MgZrZn17 (space group No. 160) | DFT-r2SCAN | magnitude of e²qQ/h at the Zr site: 7.01 MHz | frequency of the uppermost Zr NQR line: 2.10 MHz
MgAl4S7 (space group No. 31) | DFT-r2SCAN | closest Al–S contact distance: 2.23 Å | closest Mg–S contact distance: 2.43 Å
Li3AlP2 (space group No. 72) | DFT-r2SCAN | formation energy per atom: -0.79 eV/atom
DyRhIn (space group No. 189) | DFT-r2SCAN (remark: metallic, and in good metals electrons carry most of the heat) | bulk/shear modulus ratio: 3.39 | longitudinal wave velocity: 3.88 km s⁻¹ | transverse sound velocity: 1.78 km s⁻¹ | mean sound speed: 2.01 km s⁻¹ | ΘD: 217 K | minimum lattice thermal conductivity: 0.55 W/(m·K)
HfTaMoO6 (space group No. 163) | r2SCAN+U | EFG tensor eigenvalue Vzz for Hf: 18.5 ×10²¹ V/m² | asymmetry parameter η of the Hf EFG tensor: 0.00 | magnitude of e²qQ/h at the Hf site: 1505 MHz | frequency of the uppermost Hf NQR line: 322 MHz | EFG tensor eigenvalue Vzz for Ta: 14.3 ×10²¹ V/m² | asymmetry parameter η of the Ta EFG tensor: 0.00
Ga3AlP3As (space group No. 38) | MS0 | calculated minimum direct energy gap: 1.877 eV
amorphous Ge27Se50Te23 | r2SCAN+rVV10 (remark: a learned potential made the glass; its conductivities tend to be high) | k_min(300 K) in the Cahill-Pohl model: 0.24 W/(m·K) | high-temperature limit of the Cahill-Pohl minimum thermal conductivity: 0.25 W/(m·K) | longitudinal elastic wave speed: 2.15 km s⁻¹ | transverse sound velocity: 1.18 km s⁻¹
Ni3In2Te2 (space group R-3m) | DFT-PBEsol | compression modulus: 80 GPa
Al6N2P3As (space group No. 156), -1% (0001) biaxial strain | PET-OMat-S (machine-learned potential) | V/N: 17.3 Å^3/atom
Ta3Mo2Cr (space group Cmmm) | DFT-r2SCAN | density of states at the Fermi level: 0.70 per eV per atom
CaCrOTe2 (space group C2/m) | DFT-r2SCAN | magnitude of the spin contribution to the tellurium magnetic moment in the presence of SOC: 0.17 μ_B
LaCuOS(102) on top of AlP(100) | r2SCAN+rVV10 | interface separation energy: 1.35 J/m² | minimum interfacial distance: 1.76 Å | dipole-induced potential shift at the interface: -1.45 eV
Ca4NiO6 (space group No. 167), H_{i} center, assuming phase equilibrium with the bulk decomposition products | r2SCAN with HSE06 band edges | formation energy (EF = Eg/2): 0.69 eV
BaCaCuGe2Si (space group No. 69) | DFT-r2SCAN | imaginary part of the interband dielectric function at 3 eV: 14 | imaginary part of the interband dielectric function at 5 eV: 7.2
1T-HfS2 (space group P-3m1), electrons | r2SCAN with spin–orbit coupling (remark: The undoped crystal's own electrons and holes change the coefficient by 10 μV/K or more up to 10¹⁸ per cm³ at 900 K, and the second set's often at heavier doping and lower temperature too. Those values hang on the gap, and on giving electrons and holes the same relaxation time. r2SCAN usually makes a gap too narrow. HSE06 gives these bands a gap of 1.84 eV) | thermoelectric power at 300 K and a carrier density of 1e+18 cm⁻³: -602 μV K⁻¹ | thermoelectric power at 300 K and a carrier density of 1e+19 cm⁻³: -405 μV K⁻¹ | thermoelectric power at 300 K and a carrier density of 1e+20 cm⁻³: -218 μV K⁻¹ | thermoelectric power at 300 K and a carrier density of 1e+21 cm⁻³: -84 μV K⁻¹
Sc2Zr3Zn2 (space group No. 160) | DFT-r2SCAN | reflectivity at 450 nm: 56 % | reflectivity at 550 nm: 61 % | reflectivity at 633 nm: 58 % | reflectivity at 650 nm: 58 %
Ti6PdAs2 (space group No. 189) | r2SCAN+SOC | average DOS within approximately ±0.2 eV of the Fermi level: 0.759 states/eV per atom
Ba3Pt2Sn7 (space group No. 65) | DFT-r2SCAN | single-crystal elastic constant C44: 23.0 GPa | single-crystal elastic constant C55: 32.3 GPa | single-crystal elastic constant C66: 28.2 GPa
amorphous Al0.52Zr0.2Si0.19Mg0.09O1.65 | r2SCAN+rVV10 (remark: a learned potential made the glass) | ⟨Z*⟩ of Al: 2.85 e | ⟨Z*⟩ of Mg: 2.08 e | ⟨Z*⟩ of O: -1.95 e | ⟨Z*⟩ of Si: 3.27 e | ⟨Z*⟩ of Zr: 4.57 e
AgAlF5 (space group Immm) | DFT-r2SCAN | formation energy per atom: -2.72 eV/atom
CsLiO (space group P4/nmm) | optB86b-vdW | magnetization M: 0.00 μ_B/atom
lutetium pyrosilicate (Lu2Si2O7) (space group No. 96) | DFT-r2SCAN | V/N: 11.7 Å^3/atom [experimental value: volume 11.70 Å³/atom (293 K, diffraction)]
amorphous Si-H (24 at.% H, balance Si, mass density 2.041 g cm⁻³) | r2SCAN+rVV10 (remark: a learned potential made the glass) | Young's modulus of elasticity: 81.6 GPa | average CN: 3.99 | average bond distance: 2.351 Å | formation energy E_f: 0.213 eV/atom | scalar pressure: 0.79 GPa
RbAmS4 (space group P4/nbm) | r2SCAN+rVV10 | μ_0M_s: 0.47 T | degree of spin polarisation at the Fermi energy: 100 %
MgZrRuRh (space group No. 99) | DFT-r2SCAN | real permittivity ε′ at 633 nm: 1.6 | dielectric loss factor ε″ at 633 nm wavelength: 15
calcium trifluoromethanesulfonate (CaC2S2O6F6) (space group No. 148), (0001) face | r2SCAN+rVV10 | E_surf: 0.07 J/m²
molybdenum sulfide selenide (MoSeS) (space group No. 187) | HSE06 with spin–orbit coupling | a-axis electrical conductivity per relaxation time σ/τ of the undoped material at 600 K: 0.0013 ×10¹⁸ per Ω m s | a-axis electrical conductivity per relaxation time σ/τ of the undoped material at 900 K: 0.044 ×10¹⁸ per Ω m s | intrinsic σ/τ along c at 600 K: 0.00012 ×10¹⁸ per Ω m s | intrinsic σ/τ along c at 900 K: 0.0044 ×10¹⁸ per Ω m s
Ta(110) on top of SrCuAs(11-20) | r2SCAN+rVV10 | minimum interfacial distance: 2.52 Å | dipole-induced potential shift at the interface: 1.82 eV
Ba4CaTe5 (space group No. 166) | DFT-PBEsol | CBM effective mass: 0.35 m0
Tl3Sm2TbS6 (space group No. 12) | r2SCAN+rVV10 shifted to the HSE06 gap | refractive index na at 589 nm: 2.76 | refractive index along the b axis at 589 nm: 2.76 | index of refraction at 589 nm for light polarized perpendicular to the ab-plane: 2.83
Ca2MgIn (space group Fm-3m) | DFT-r2SCAN | orbital-resolved DOS at EF for Ca 3d (eV⁻¹ per Ca atom): 0.44 | orbital-resolved DOS at EF for In 5s (eV⁻¹ per In atom): 0.011 | orbital-resolved DOS at EF for In 5p (eV⁻¹ per In atom): 0.54
Ba2GaNbO6 (space group No. 225), F_{O} center | r2SCAN with HSE06 band edges (remark: further charges may be stable) | number of unpaired spins in charge state +1: 0.00 | number of unpaired spins in charge state 0: 1